DFT results

| Compound | Symmetry | System | Theory | Remark | Result | measured |
|---|---|---|---|---|---|---|
| orthorhombic AuKPRb | Ama2, no. 40 | neutral rubidium on the gold site, 32-atom cell | r2SCANh+SOC | - | computed largest E_g near the Fermi energy 1.374 eV; computed E_gap (HOMO-LUMO) 1.374 eV | - |
| orthorhombic Ba3S4Sn | Pmm2, no. 25 | neutral tin-site vacancy, 32-atom cell | SCAN0 | - | computed largest E_g near the Fermi energy 3.107 eV; computed E_gap (HOMO-LUMO) 3.107 eV | - |
| trigonal MgS4Se4Zn7 | P3m1, no. 156 | - | DD-r2SCANH | - | computed largest E_g near the Fermi energy 3.233 eV; computed E_gap (HOMO-LUMO) 3.233 eV | - |
| monoclinic Cd2S5SeZn4 | Pm, no. 6 | mercury dopant on a cadmium site (next to 4 S), 1 in 4 | DD-RSH-CAM | - | computed largest E_g near the Fermi energy 2.932 eV; computed E_gap (HOMO-LUMO) 2.932 eV | - |
| triclinic Cd2SeTe5Zn4 | P1, no. 1 | - | HSE06 | - | computed largest E_g near the Fermi energy 1.431 eV; computed E_gap (HOMO-LUMO) 1.431 eV | - |
| tetragonal AsCd4ISe2 | I-42m, no. 121 | tellurium dopant on a selenium site, 1 in 8 | PBEsol | - | computed largest E_g near the Fermi energy 0.367 eV; computed E_gap (HOMO-LUMO) 0.367 eV | - |
| orthorhombic InS | Pnnm | Be substituting for S, 1 in 16 | HSE06 | doubtful | computed largest E_g near the Fermi energy 1.272 eV; computed E_gap (HOMO-LUMO) 1.272 eV | undoped InS (orthorhombic, Pnnm): band gap = 2.11 eV (single crystal, 10 K, optical absorption) |
| hexagonal Bi2Ge3O9 | P63/m, no. 176 | manganese dopant on a bismuth site, 1 in 4 | r2SCAN | - | computed largest E_g near the Fermi energy 2.087 eV; computed E_gap (HOMO-LUMO) 2.087 eV | - |
| orthorhombic AuBiK2 | Cmcm, no. 63 | silicon dopant on a bismuth site, 1 in 8 | RS-DDH | - | computed largest E_g near the Fermi energy 0.849 eV; computed E_gap (HOMO-LUMO) 0.849 eV; total spin magnetic moment of the cell 1 μ_B; largest local magnetic moment (spin contribution) 0.145 μ_B | - |
| B3 zinc(II) oxide | - | lead dopant on a zinc site, 12.5% Pb | HSE06 | - | computed largest E_g near the Fermi energy 1.737 eV; computed E_gap (HOMO-LUMO) 1.737 eV | undoped ZnO (zinc blende, F-43m): band gap = 3.27 eV |
| RbCl3 | P-1 | Br substituting for Cl (site 2 of 3), 1 in 18 | PBE0-1/3 | - | computed largest E_g near the Fermi energy 5.363 eV; computed E_gap (HOMO-LUMO) 5.363 eV | - |
| rhombohedral Cr2NiO6Ti | R3, no. 146 | niobium dopant on a titanium site, 1 in 4 | PBEsol | - | computed largest E_g near the Fermi energy 0.566 eV; computed E_gap (HOMO-LUMO) 0.000 eV | - |